Calculated properties

1. rhombohedral Au2 Na6 Pd1 (R-3m, #166): r2SCAN E_hull 20 meV/atom, energy of cohesion 2.13 eV/atom, electronic DOS g(EF) 0.33 per eV per atom, band value of the electronic specific heat coefficient 7.02 mJ/(mol K²), volumetric mass density 4.94 g/cm^3, formation energy with SOC -0.194 eV/atom
2. orthorhombic RuB2, [001], [100] shear strain component = +0.75%: PBEsol+DMFT Sommerfeld constant 1.461 mJ/(mol K²); vs experiment: RuB2 (Pmmn): Sommerfeld coefficient = 1.65 mJ/(mol K²) (from 0.085 to 3 K, from the heat capacity, on a polycrystal)
3. tetragonal Al2 Au1 Ti3 (P4/mmm, #123): PBEsol+DMFT Sommerfeld constant 18.900 mJ/(mol K²)
4. 3R-CuAlO2, element: Cu: r²SCAN+U, harmonic ω_upper/ω_lower of the lowest-lying phonon gap (r2SCAN+U, 1 if none) 1, zero-point energy (r2SCAN+U) 77.8 meV/atom, lattice vibrational entropy at 298 K from r²SCAN+U harmonic phonons 65.2 J/(mol K), phonon band centre of Cu (r2SCAN with a Hubbard U correction) 170 cm⁻¹, Cu mean force constant ⟨F⟩ from r2SCAN+U 167 N/m, RMS displacement of Cu along one axis at 0 K (r2SCAN+U) 0.0452 angstrom; vs experiment: standard entropy = 16 cal/(mol K) (298 K)
5. monoclinic Ag8 Sc2 Zn1 (C2/m, #12): r2SCAN E_hull 73 meV/atom, energy of cohesion 3.07 eV/atom, electronic DOS g(EF) 0.39 per eV per atom, band value of the electronic specific heat coefficient 10.0 mJ/(mol K²), volumetric mass density 8.63 g/cm^3
6. tetragonal Ge1 La1 Pd2 Pt1 (I4mm, #107): r2SCAN E_hull 0.0 meV/atom, energy of cohesion 5.26 eV/atom, electronic DOS g(EF) 0.50 per eV per atom, band value of the electronic specific heat coefficient 5.85 mJ/(mol K²), volumetric mass density 10.66 g/cm^3, formation energy with SOC -0.905 eV/atom
7. tetragonal Ni1 Si2 (P4/mmm, #123): PBEsol+DMFT Sommerfeld constant 2.583 mJ/(mol K²)
8. rhombohedral S2 Se2 Ta1 V1 (R3m, #160), lattice parameters set to TaMoS2Se2 values: PBEsol+DMFT Sommerfeld constant 21.906 mJ/(mol K²)
9. Pt5Al3 alloyed with Cu at 2 of 20 Pt positions: r2SCAN relative formation volume -6.22 %, formation enthalpy -0.9178 eV/atom, energy above the convex hull of competing phases 0.0132 eV/atom
10. monoclinic Ge2 Ru1 (C2/m, #12): r2SCAN E_hull 46 meV/atom, energy of cohesion 4.91 eV/atom, electronic DOS g(EF) 0.16 per eV per atom, band value of the electronic specific heat coefficient 1.14 mJ/(mol K²), volumetric mass density 8.76 g/cm^3
11. Co2Cu4Al (C2/m), -3% biaxial strain in the (001) plane: PBEsol+DMFT Sommerfeld constant 15.645 mJ/(mol K²)
12. tetragonal Au5 Hf1 Sc4 (P4/mmm, #123): r2SCAN E_hull 36 meV/atom, energy of cohesion 4.73 eV/atom, electronic DOS g(EF) 0.64 per eV per atom, band value of the electronic specific heat coefficient 15.2 mJ/(mol K²), volumetric mass density 11.51 g/cm^3, formation energy with SOC -0.802 eV/atom